{"compound": "Eu2SnBr6", "space_group": "R-3m", "method": "r2SCAN+rVV10", "magnitude of the spin contribution to the europium magnetic moment in the presence of SOC [μ_B]": 6.85, "total spin magnetic moment with spin-orbit coupling [μB per formula unit]": 13.93}
{"compound": "WNiP2", "space_group": "P63/mmc", "method": "DFT (r2SCAN)", "N(EF) including spin-orbit coupling [per eV per atom]": 0.24, "cohesive energy with SOC [eV atom⁻¹]": 5.22}
{"compound": "Zn3Cr3O8", "space_group": "R-3m", "method": "r2SCAN+U", "bare plasma frequency ωpl [eV]": 0.92, "root mean square (RMS) electron velocity on the Fermi surface [×10⁵ m/s]": 1.08, "bulk resistivity × electron mean free path [×10⁻¹⁶ Ω m²]": 66.2, "minimum unscreened plasma frequency [eV]": 0.81, "maximum Drude plasma frequency [eV]": 1.11, "ρλ product along the best axis [×10⁻¹⁶ Ω m²]": 49.8}
{"compound": "beta-gallia", "system": "(010) plane strained biaxially by +3%", "method": "DFT (r2SCAN)", "remark": "without LO-TO splitting", "highest Γ-point phonon frequency [1/cm]": 710, "experiment": "unstrained Ga2O3 (monoclinic beta, C2/m): highest zone-centre phonon = 766.9 cm⁻¹ (single crystal, 293 K, polarized micro-Raman)"}
{"compound": "tetragonal Ga2 Hg1 Sc3", "space_group": "P4/mmm, tetragonal", "method": "GAM", "mean atomic volume [Å3/atom]": 20.2}
{"compound": "monoclinic C4 Hf1 Nb5", "space_group": "C2/m, monoclinic", "method": "SevenNet-0 (machine-learned potential)", "mean atomic volume [Å3/atom]": 13.5}
{"compound": "monoclinic Cr1 F1 Fe1 O4", "space_group": "C2/c, monoclinic", "method": "r2SCAN+U", "electron effective mass m* [mₑ]": 3.10}
{"compound": "tetragonal Ba1 Cd1 In3", "space_group": "I-4m2, tetragonal", "system": "uniaxial [100] strain of +1%", "method": "DFT (r2SCAN)", "density of electronic states g(E) within roughly 0.2 eV on either side of the Fermi level [states/eV per atom]": 0.327, "strain energy [meV/atom]": 0.617, "tension-positive uniaxial stress [GPa]": 0.494}
{"compound": "triclinic Al2 As4 K1 S10 Tl1", "space_group": "P1, triclinic", "method": "DFT (r2SCAN)", "crystallographic density Dx [g/cc]": 3.29, "signed distance to the hull of all other phases (positive above) [meV/atom]": 26, "atomization energy per atom [eV atom⁻¹]": 3.48}
{"compound": "trigonal Nb1 Ta1 Ti1", "space_group": "P3m1, trigonal", "system": "neutral V_Ta defect, periodic cell with 27 atoms", "method": "DFT (r2SCAN)", "density of electronic states g(E) within roughly 0.4 eV on either side of the Fermi level [states/eV per atom]": 1.346}
{"compound": "trigonal Ba2 S3 Y1", "space_group": "P-3m1, trigonal", "method": "DFT (LDA)", "heat of formation [eV atom⁻¹]": -2.23}
{"compound": "triclinic Ga2 Se3 Te1 Zn1", "space_group": "P1, triclinic", "method": "r2SCAN + SOC", "electrical conductivity per relaxation time σ/τ of the undoped material in its most conductive direction at 900 K [×10¹⁸ per Ω m s]": 0.00025, "second-largest eigenvalue of the σ/τ tensor at zero doping and 900 K [×10¹⁸ per Ω m s]": 0.00013, "smallest eigenvalue of the σ/τ tensor at zero doping and 900 K [×10¹⁸ per Ω m s]": 0.00012}
{"compound": "semi-Heusler copper manganese antimonide", "method": "DFT (r2SCAN)", "ε′(633 nm)": 11, "imaginary part of the dielectric constant at a wavelength of 633 nm": 19}
{"compound": "Sb2AsS2", "space_group": "C2/m", "system": "interstitial H, in the growth that favours it most", "method": "r2SCAN+rVV10 with HSE06 band edges", "defect formation energy ΔHD,q (q = +1, EF = EV) [eV]": 0.90, "defect formation energy ΔHD,q (q = 0, EF = EV) [eV]": 1.54, "defect formation energy ΔHD,q (q = -1, EF = EV) [eV]": 2.56}
{"compound": "orthorhombic Mg1 O4 Sn3", "space_group": "Amm2, orthorhombic", "method": "r2SCAN+rVV10", "heat of formation [eV atom⁻¹]": -1.69}
{"compound": "Ge2TeS", "space_group": "P21/m", "system": "(100) surface", "method": "DFT (r2SCAN)", "E_vac − E_VBM [eV]": 4.70}